Simulation summary

Lu3V7SbSiO24 (space group P1, triclinic)
functional: DFT-HSE06
energy of formation: -2.67 eV/atom

hexagonal GaS, conduction electrons
functional: HSE06+SOC
Seebeck coefficient at 900 K (doping 1e+18 per cm³): -725 μV/K
Seebeck coefficient at 900 K (doping 1e+19 per cm³): -527 μV/K
Seebeck coefficient at 900 K (doping 1e+20 per cm³): -329 μV/K
Seebeck coefficient at 900 K (doping 1e+21 per cm³): -138 μV/K

Cs8Mg3Cd9Te4S12 (space group Pc)
functional: r2SCAN+rVV10
theoretical band gap: 2.59 eV

ZrSn2Se6 (space group R-3, rhombohedral)
functional: HSE06+D3(BJ)
theoretical band gap: 0.56 eV

low quartz (SiO2), vacancy–S defect pair (V_Si–S_O)
functional: DFT-HSE06
binding energy (positive if they attract) (S_O(0) + v_Si(0) → S_O–v_Si(0)): 6.76 eV

Nb2MoVS8 (space group Pmm2, orthorhombic)
functional: r2SCAN+D3(BJ)
density of states within about 0.4 eV of the Fermi level: 0.353 states/eV per atom
spin polarisation near the Fermi level: -17.90 %
largest spin moment on one atom: 1.227 μB

AgMn(PO4)2 (space group C2/m), (10-1) surface, ending in O over O and 2 O, from the bulk band edges
functional: DFT-HSE06
surface electron affinity: 7.25 eV

diamond-cubic Ge (space group Fd-3m), As on Ge's site next to S on Ge's site
functional: DFT-HSE06
remark: at or just beyond a band edge in HSE06
transition level above valence band (+1/-1): 0.80 eV
transition level below conduction band (+1/-1): -0.05 eV

AgCoF4 (space group P2_1/c, monoclinic)
functional: DFT-HSE06
theoretical least direct gap: 1.92 eV

NaHS (space group I4/m, tetragonal)
functional: SCAN0
theoretical smallest direct gap: 5.051 eV

ordered Cd0.875Hg0.125Se0.875Te0.125 (space group Cm, monoclinic)
functional: DFT-r2SCAN
lattice constant a: 29.59 Å
lattice constant b: 4.382 Å
lattice constant c: 7.582 Å

LaGaSe3 (space group C2/m, monoclinic)
functional: r2SCAN+rVV10
elastic constant (C11): 81.4 GPa
elastic constant (C12): 37.5 GPa
elastic constant (C13): 42.6 GPa
elastic constant (C22): 101 GPa
elastic constant (C23): 44.5 GPa
elastic constant (C33): 77.1 GPa

ordered MoAs0.5P0.5 (space group Imm2, orthorhombic)
functional: BLYP
density of states within about 0.2 eV of the Fermi level: 0.766 states/eV per atom
mean Fermi velocity: 3.038 10⁵ m/s

BaYCuTe3 (space group P2_1/m, monoclinic)
functional: r2SCAN+rVV10
elastic constant (C46): 0.3 GPa

Sc6Ni2Cu (space group Immm, orthorhombic)
functional: DFT-r2SCAN
unscreened plasma energy of free electrons: 1.61 eV
least unscreened plasma energy over polarisations: 1.49 eV
lowest plasmon: 13.17 eV
plasmonic quality −ε1/ε2 at 633 nm: 0.15
sunlight absorbed by an opaque piece: 42 %
daylight through a 10 nm film: 28 %

LiGaRh4O8 (space group F-43m, cubic)
functional: r2SCAN shifted to the HSE06 gap
refractive index at long wavelengths: 2.42
electronic permittivity: 5.88
refractive index at 589 nm: 2.57
onset of direct absorption at 1 per μm: 2.87 eV
theoretical onset above band gap: 0.19 eV
onset of direct absorption at 10 per μm: 3.24 eV

La2Th2TiN5 (space group Immm, orthorhombic)
functional: DFT-PBEsol
energy of formation: -1.57 eV/atom

YBr3 (space group R-3, rhombohedral)
functional: r2SCAN+SOC
valence spin splitting: 0.00 meV
valence spin splitting coefficient α: 0.00 eV Å
conduction spin splitting: 0.00 meV
conduction spin splitting coefficient α: 0.00 eV Å

ordered Zr0.5Ti0.5O2 (space group Pc, monoclinic)
functional: DFT-r2SCAN
theoretical smallest direct gap: 3.380 eV
lab value: Zr0.5Ti0.5O2 (alloy, Pbcn): band gap 3.65 eV (diffuse reflectance at room temperature)

TlDySe2 (space group R-3m)
functional: r2SCAN+rVV10
mean Bader basin volume (Tl): 30.3 Å³
mean Bader basin volume (Dy): 16.5 Å³
mean Bader basin volume (Se): 33.3 Å³

PtGe2 (space group Pnnm, orthorhombic)
functional: PBEsol+SOC
superconducting temperature at other mu star (0.10): 0.40 K
superconducting temperature at other mu star (0.16): 0.00 K

Fe2C2N3H3F5 (space group C2/c, monoclinic)
functional: DFT-HSE06
electronic permittivity: 8.24
refractive index: 2.87
birefringence: 2.045
reflectance below the gap: 0.233
electronic polarisability: 27.1 Å³ per formula unit

alpha-GaAsO4
functional: B3LYP
isotropic shear modulus: 24.4 GPa
isotropic Young's modulus: 59.0 GPa
isotropic Poisson's ratio: 0.212
elastic constant C11: 55.6 GPa
elastic constant C12: 17.5 GPa
elastic constant C13: 21.2 GPa
lab value: C11 59.32 GPa (single crystal, Brillouin spectroscopy), C12 21.1 GPa (single crystal, Brillouin spectroscopy)

orthorhombic As2O5(100)/cubic AlSb(100) junction
functional: r2SCAN+rVV10
work of separation: 2.48 J/m²
shortest distance across: 1.78 Å
interface dipole: 1.05 eV